Calculated properties

DFT-r2SCAN gives monoclinic MoGeO2 [C2/m, monoclinic] (-1% biaxial strain in the (010) plane) a lattice constant a of 4.802 Å, a unit cell dimension b of 2.823 Å, a unit-cell parameter c of 7.037 Å, a density of 7.170 g/cm^3, a mean NN distance of 2.089 Å and a shortest Mo nearest-neighbour distance of 2.100 Å.
r2SCAN+rVV10 predicts that monoclinic MnPSe4 [C2/m, monoclinic] has a lattice constant a of 12.14 Å, a unit cell dimension b of 3.489 Å, a unit-cell parameter c of 6.123 Å, a density of 5.215 g/cm^3, a mean NN distance of 2.452 Å and a β angle of the conventional unit cell of 99.44 degrees.
DFT-r2SCAN predicts that CaYIrZn [C2] has a lattice constant a of 4.027 Å, a unit cell dimension b of 11.16 Å, a unit-cell parameter c of 4.078 Å, a density of 7.005 g/cm^3, a mean NN distance of 2.766 Å and an average distance from Y to its 7 nearest neighbors of 3.022 Å.
BEEF-vdW predicts that β-GaS [P63/mmc] has a lattice constant a of 3.658 Å and a unit-cell parameter c of 16.465 Å. Experiment gives it a = 3.587, c = 15.492 Å (hexagonal).
DFT-PBEsol gives cubic Fe3Al2Si3O12 [Ia-3d, cubic] a lattice constant a of 11.485 Å. As measured, it has a = 11.52 Å (almandine).
DFT-r2SCAN gives Si_Ga in hexagonal LaGa3 [P63/mmc, hexagonal] (1 in 18) a lattice constant a of 6.624 Å, a unit-cell parameter c of 4.520 Å, a mean dopant-site bond length (CN = 6) of 2.703 Å and a ΔV/V (per-atom volumes) of -0.715 %.
r2SCAN+D4 gives A15 Nb3Sn [Pm-3n] a lattice constant a of 5.294 Å. In the lab, it shows a = 5.295 Å (powder, 300 K, synchrotron X-ray diffraction).
DFT-HSE06 predicts that orthorhombic RbMgAuS2 [Cmme, orthorhombic] has a lattice constant a of 6.424 Å, a unit cell dimension b of 13.97 Å, a unit-cell parameter c of 5.890 Å, a density of 4.659 g/cm^3 and a mean NN distance of 2.574 Å.
DFT-HSE06 gives In_B (site 1 of 2) in huntite-type YAl3B4O12 (1 in 8) a lattice constant a of 9.486 Å, a unit-cell parameter c of 7.270 Å, a mean dopant-site bond length (CN = 3) of 1.952 Å and a ΔV/V (per-atom volumes) of 5.200 %.
DFT-r2SCAN predicts that RuPt [P4/mmm] has a lattice constant a of 2.712 Å, a unit-cell parameter c of 3.903 Å, a density of 17.14 g/cm^3 and a mean NN distance of 2.712 Å.
DFT-HSE06 gives Ag4Zn2SnSiO8 [P1] (-1.6% biaxial strain in the (100) plane) a lattice constant a of 5.675 Å, a unit cell dimension b of 5.589 Å, a unit-cell parameter c of 7.064 Å, a density of 6.205 g/cm^3, a mean NN distance of 1.950 Å and a shortest Sn nearest-neighbour distance of 1.943 Å.
r2SCAN+D3 gives θ-Fe4Al13 a lattice constant a of 15.264 Å, a unit cell dimension b of 7.967 Å, a unit-cell parameter c of 12.286 Å and a ∠(a, c) of 107.74 degrees. Experimentally, it has a = 15.495, b = 8.084, c = 12.491 Å (monoclinic, powder XRD, on the paper's own axes).
DFT-r2SCAN gives trigonal PtNiCuAl3 [P3m1, trigonal] (-1.2% uniaxial strain along [1-100]) a lattice constant a of 4.157 Å, a unit-cell parameter c of 5.163 Å, a density of 8.479 g/cm^3, a mean NN distance of 2.517 Å, a shortest Pt nearest-neighbour distance of 2.559 Å and a distance from platinum to the furthest atom in its first coordination sphere of 2.605 Å.
DFT-r2SCAN predicts that trigonal Ru2Ni [P-3m1, trigonal] has a lattice constant a of 2.642 Å, a unit-cell parameter c of 6.319 Å, a density of 11.34 g/cm^3, a mean NN distance of 2.600 Å, a shortest Ru nearest-neighbour distance of 2.598 Å and a distance from ruthenium to the furthest atom in its first coordination sphere of 2.642 Å.
DFT-r2SCAN predicts that tetragonal Co5Al4Ge [P4/mmm, tetragonal] (+0.5% uniaxial strain along [001]) has a lattice constant a of 2.845 Å, a unit-cell parameter c of 14.17 Å, a density of 6.881 g/cm^3, a mean NN distance of 2.448 Å, a shortest Co nearest-neighbour distance of 2.437 Å and a distance from cobalt to the furthest atom in its first coordination sphere of 2.890 Å.
DFT-r2SCAN predicts that hexagonal V4ZnC2S [P-6m2, hexagonal] has a lattice constant a of 3.015 Å, a unit-cell parameter c of 11.72 Å, a density of 5.856 g/cm^3, a mean NN distance of 2.158 Å and a minimum interatomic distance of 1.997 Å.